{"formula": "Cs6MnTe4 (P63mc, Z = 2, single crystal, single-crystal X-ray diffraction)", "source": "experimental", "unit cell volume [Å³]": 1060}
{"formula": "Be3N2 (cubic D5_3, Ia-3, Z = 16)", "source": "experimental", "unit cell volume [Å³]": 541}
{"formula": "NdOCl (PbFCl type, P4/nmm, Z = 2)", "source": "experimental", "unit cell volume [Å³]": 110}
{"formula": "CsLa2CuSe4 (Cmcm, Z = 4, diffraction)", "source": "experimental", "unit cell volume [Å³]": 955}
{"formula": "Mg3Al2Si3O12 (garnet, Ia-3d, 160 atoms per cell, 298 K, X-ray diffraction)", "source": "experimental", "unit cell volume [Å³]": 1500}
{"formula": "Ba4Tl2Cu2HgO10 (I4/mmm, Z = 2, diffraction)", "source": "experimental", "unit cell volume [Å³]": 628}
{"formula": "NbMn2 (MgZn2 type (C14), P63/mmc, Z = 4)", "source": "experimental", "unit cell volume [Å³]": 164}
{"formula": "Fe3Al (D03, Fm-3m, Z = 4, XRD)", "source": "experimental", "unit cell volume [Å³]": 194}
{"formula": "TiAs (P63/mmc, Z = 4, powder)", "source": "experimental", "unit cell volume [Å³]": 138}
{"formula": "GdRu2 (MgZn2 type (C14), P63/mmc, 12 atoms per cell)", "source": "experimental", "unit cell volume [Å³]": 215}
{"formula": "TaB2 (AlB2 type, P6/mmm, Z = 1)", "source": "experimental", "unit cell volume [Å³]": 27}
{"formula": "Ta3Ge (low-temperature, Ti3P type, P42/n, Z = 8)", "source": "experimental", "unit cell volume [Å³]": 552}
{"formula": "CeH7C2SO8 (P-1, Z = 2, 100 K, diffraction)", "source": "experimental", "unit cell volume [Å³]": 374}
{"formula": "Ba (Im-3m, 2 atoms per cell, 300 K, diffraction)", "source": "experimental", "unit cell volume [Å³]": 127}
{"formula": "MgNi2 (C36, P63/mmc, Z = 8)", "source": "experimental", "unit cell volume [Å³]": 319}
{"formula": "Cr2HgO4 (Fd-3m, 56 atoms per cell, 293 K, diffraction)", "source": "experimental", "unit cell volume [Å³]": 646}